Simulation summary

compound	space group	observed	functional	result
ScPdIn₂	Cmcm	-	r2SCAN	modulus of elasticity in shear 36.2 GPa; Young's modulus 96.5 GPa; Poisson's ratio ν 0.33; mass density 7.70 g/cm³; bulk modulus 97.3 GPa; AU 1.6
Al₂Se₅	I4/m	-	r2SCAN+rVV10	modulus of elasticity in shear 26.9 GPa; Young's modulus 62.2 GPa; Poisson's ratio ν 0.16; mass density 4.38 g/cm³; bulk modulus 27.8 GPa; AU 0.47
Ti₅VN₆	C2/m	-	r2SCAN	modulus of elasticity in shear 197 GPa; Young's modulus 481 GPa; Poisson's ratio ν 0.22; mass density 5.50 g/cm³; bulk modulus 286 GPa; AU 0.08
PtIn2Se4	I4/m	-	r2SCAN+rVV10	modulus of elasticity in shear 20 GPa; Young's modulus 50 GPa
ScTa₃O₆	P6₃22	-	r2SCAN	modulus of elasticity in shear 126 GPa; Young's modulus 307 GPa
Sc₂Ru₃RhAl₄	Amm2	-	r2SCAN	modulus of elasticity in shear 92 GPa; Young's modulus 232 GPa
Pu2Rh2In	P4/mbm	-	r2SCAN	modulus of elasticity in shear 27.9 GPa; Young's modulus 76.8 GPa; Poisson's ratio ν 0.38; mass density 12.6 g/cm³; bulk modulus 103 GPa; AU 0.30
MnFe₃Te₄	Cm	-	r2SCAN	modulus of elasticity in shear 15.4 GPa; Young's modulus 38.8 GPa; Poisson's ratio ν 0.26; mass density 5.62 g/cm³; bulk modulus 27.0 GPa; AU 0.18
Sc₂Ni₄Ga₃	R3̄m	-	r2SCAN	modulus of elasticity in shear 45 GPa; Young's modulus 120 GPa
YAu₂Zn₃	P6/mmm	-	r2SCAN	modulus of elasticity in shear 47.2 GPa; Young's modulus 124 GPa; Poisson's ratio ν 0.32; mass density 10.5 g/cm³; bulk modulus 112 GPa; AU 0.08
Gd2AsO5	P4/n	-	r2SCAN	modulus of elasticity in shear 76 GPa; Young's modulus 194 GPa
CaCu₂SnS₄	I4̄2m	-	r2SCAN	modulus of elasticity in shear 14.5 GPa; Young's modulus 40.5 GPa; Poisson's ratio ν 0.39; mass density 3.87 g/cm³; bulk modulus 60.6 GPa; AU 0.93
CoInSb	F4̄3m	-	r2SCAN	modulus of elasticity in shear 40.8 GPa; Young's modulus 104 GPa; Poisson's ratio ν 0.27; mass density 8.37 g/cm³; bulk modulus 75.2 GPa; AU 0.18
ScHfCu2Sn2	P3m1	-	r2SCAN	modulus of elasticity in shear 64.4 GPa; Young's modulus 160 GPa; Poisson's ratio ν 0.24; mass density 8.70 g/cm³; bulk modulus 101 GPa; AU 0.17
ScMg₅Au₆	Immm	-	r2SCAN	modulus of elasticity in shear 35.1 GPa; Young's modulus 93.7 GPa; Poisson's ratio ν 0.33; mass density 10.4 g/cm³; bulk modulus 94.4 GPa; AU 1.5
Hf₅TaRu₆	Immm	-	r2SCAN	modulus of elasticity in shear 104 GPa; Young's modulus 268 GPa; Poisson's ratio ν 0.30; mass density 14 g/cm³; bulk modulus 218 GPa; AU 0.20
GdAg₂Si₂	I4/mmm	-	r2SCAN	modulus of elasticity in shear 59.4 GPa; Young's modulus 150 GPa; Poisson's ratio ν 0.26; mass density 7.68 g/cm³; bulk modulus 104 GPa; AU 0.14
Bi2FeO6	C2/c	-	r2SCAN	modulus of elasticity in shear 30 GPa; Young's modulus 79 GPa
TiAu₄Al	C2/m	-	r2SCAN	modulus of elasticity in shear 47.1 GPa; Young's modulus 129 GPa; Poisson's ratio ν 0.36; mass density 14.4 g/cm³; bulk modulus 157 GPa; AU 1.8
Mg₂SiO₄	Cmc2₁	Mg2SiO4 (Pnma): shear modulus = 81.6 GPa (300 K, isotropic average), Young's modulus = 198 GPa (296 K, from the bulk modulus and Poisson's ratio measured by Chung), Poisson's ratio = 0.242 (296 K, quoted from Chung); Mg2SiO4 (forsterite, Pnma): density = 3.2 g/cm³, bulk modulus = 127.5 GPa (ultrasonic)	r2SCAN	modulus of elasticity in shear 103 GPa; Young's modulus 261 GPa; Poisson's ratio ν 0.27; mass density 3.85 g/cm³; bulk modulus 190 GPa; AU 1.7
V6IrPd	Pm-3	-	r2SCAN	modulus of elasticity in shear 108 GPa; Young's modulus 280 GPa; Poisson's ratio ν 0.30; mass density 9.27 g/cm³; bulk modulus 234 GPa; AU 0.29
Nb2N3	Pnma	-	r2SCAN	modulus of elasticity in shear 150 GPa; Young's modulus 390 GPa
Zr₃₆In₁₈N₁₉	P3m1	-	r2SCAN	modulus of elasticity in shear 85 GPa; Young's modulus 213 GPa
ZnAlPSe	R3m	-	r2SCAN	modulus of elasticity in shear 41 GPa; Young's modulus 104 GPa
ZrTi₂AuC	P4/mmm	-	r2SCAN	modulus of elasticity in shear 111 GPa; Young's modulus 274 GPa; Poisson's ratio ν 0.24; mass density 8.35 g/cm³; bulk modulus 173 GPa; AU 0.23
Sr₃AlO₄F	I4/mcm	-	r2SCAN	modulus of elasticity in shear 61.3 GPa; Young's modulus 153 GPa; Poisson's ratio ν 0.25; mass density 4.87 g/cm³; bulk modulus 99.7 GPa; AU 0.18
HgNbO₃	P4₁2₁2	-	r2SCAN	modulus of elasticity in shear 51.1 GPa; Young's modulus 131 GPa
ZrP₂	Pnma	-	r2SCAN	modulus of elasticity in shear 85 GPa; Young's modulus 210 GPa
CaPd5As2	Immm	-	r2SCAN	modulus of elasticity in shear 32.2 GPa; Young's modulus 88.6 GPa; Poisson's ratio ν 0.38; mass density 8.57 g/cm³; bulk modulus 117 GPa; AU 0.88
Ca₃Cr₂Si₃O₁₂	Ia3̄d	shear modulus = 92 GPa (uvarovite, garnet, single crystal, 298 K)	r2SCAN+U	modulus of elasticity in shear 96 GPa; Young's modulus 239 GPa
La2Cu2O5	C2/m	-	r2SCAN	modulus of elasticity in shear 54.4 GPa; Young's modulus 143 GPa; Poisson's ratio ν 0.31; mass density 6.37 g/cm³; bulk modulus 118 GPa; AU 1.1
CaZnSi₂O₆	C2/c	bulk modulus = 109.6 GPa (single crystal, high-pressure single-crystal X-ray diffraction)	r2SCAN	modulus of elasticity in shear 51.6 GPa; Young's modulus 130 GPa; Poisson's ratio ν 0.26; mass density 3.44 g/cm³; bulk modulus 81.0 GPa; AU 1.4